Formula & Symmetry & System & Functional & Volume per atom [A^3/atom] & lab value \\
\hline
C6H4ClIO & P21/c & - & r2SCAN+rVV10 & 13.5 & volume = 14.23 Å³/atom (296 K, diffraction) \\
Pt5Ge & P-1 & - & DFT-r2SCAN & 15.4 & - \\
Nb5TaP6 & Amm2 & ε_biax = -3% in the (100) plane & PET-MAD-S 1.6 (machine-learned potential) & 15.3 & - \\
AlAu6Cu2 & P4_2/mnm & - & DFT-r2SCAN & 15.8 & - \\